Computed values

| crystal | symmetry | system | method | remark | electronic heat capacity coefficient γ [mJ/(mol K²)] | measured |
|---|---|---|---|---|---|---|
| iron(III) selenide (Fe2Se3) | R-3 | - | PBEsol+DMFT | - | 34.735 | - |
| La4CoBiSb | Amm2 | - | PBEsol+DMFT | - | 13.888 | - |
| SrRh2Sn2(100) surface | I4/mmm | 8.8 Å thick | PBEsol+DMFT | - | 7.915 | - |
| Hf2Ti2O | P4/mmm | - | PBEsol+DMFT | - | 9.860 | - |
| L12 PtCo3 | - | - | PBEsol+DMFT | - | 60.96 | - |
| GdNi2P2 | I4/mmm | - | PBEsol+DMFT | - | 4.375 | - |
| RhPt2Ni2Al5(110) surface | P4/mmm | 4.2 Å thick | PBEsol+DMFT | - | 13.01 | - |
| Nb2WSi6 | C222 | on the lattice of V2WSi6 | PBEsol+DMFT | - | 7.398 | - |
| CoNiPt2 | Pmmm | 4 + 4 superlattice | PBEsol+DMFT | - | 50.80 | - |
| W3Nb | Cmcm | - | PBEsol+DMFT | - | 3.708 | - |
| IrNi5 | C2/m | -1.6% uniaxial deformation along [001] | PBEsol+DMFT | - | 41.478 | - |
| ordered Zr0.5Ti0.5Si2 | C2/m | - | PBEsol+DMFT | - | 4.743 | - |
| AgP2VS6 | P2/c | - | PBEsol+DMFT | - | 76.15 | - |
| niobium (Nb) | Im-3m | - | PBEsol+DMFT | - | 3.864 | Sommerfeld coefficient 7.8 mJ/(mol K²) (bcc) |
| CrCo8 | I4/mmm | - | PBEsol+DMFT | - | 83.502 | - |
| iron(II) sulfide (FeS) | P-6m2 | - | PBEsol+DMFT | not the ground state | 45.30 | FeS (P4/nmm): Sommerfeld coefficient 5.1 mJ/(mol K²) (at a low temperature, from the heat capacity, on a single crystal) |
| ScTiMn4 | F-43m | (111)-plane biaxial strain: -1% | PBEsol+DMFT | - | 38.784 | - |
| PtNi2 | - | thin film exposing the (010) face, approximately 11 Å thick | PBEsol+DMFT | - | 41.73 | - |
| In2CoSn | P63/mmc | - | PBEsol+DMFT | - | 15.236 | - |
| Pd5Se(100) surface | C2/m | 3.8 Å thick | PBEsol+DMFT | - | 20.952 | - |
| Cu2Ti4SbP5 | Fmm2 | - | PBEsol+DMFT | - | 12.85 | - |
| Zr2Ta2NbCo | C2/m | -1% uniaxial deformation along [001] | PBEsol+DMFT | - | 9.990 | - |
| NiInSn | Ima2 | - | PBEsol+DMFT | - | 4.191 | - |
| ScRhPt2 | C2/m | - | PBEsol+DMFT | - | 7.964 | - |
| MgNiN(110) surface | P4/mmm | 8.8 Å thick | PBEsol+DMFT | - | 8.520 | - |
| Zr2Mo2C3 | R-3m | - | PBEsol+DMFT | - | 7.378 | - |
| D019 MoCo3 | P63/mmc | - | PBEsol+DMFT | - | 18.976 | - |
| CrFeGe2 | Fm-3m | - | PBEsol+DMFT | - | 38.636 | - |
| IrCoCuAl | - | thin film exposing the (110) face, thickness ≈ 8 Å, Ru substituted for the outermost Al | PBEsol+DMFT | - | 31.308 | - |
| V2MoGe2 | P4/mbm | - | PBEsol+DMFT | - | 13.365 | - |
| HfRu2P2 | I4/mmm | - | PBEsol+DMFT | - | 4.200 | - |
| Pd2Al | - | thin film exposing the (001) face, thickness ≈ 15 Å, Ag substituted for the outermost Pd | PBEsol+DMFT | - | 2.115 | - |